Values from experiment

## Ba6Fe8S15 (I4/m, 58 atoms per cell, diffraction)
Measured results
volume of the conventional unit cell: 1335 Å³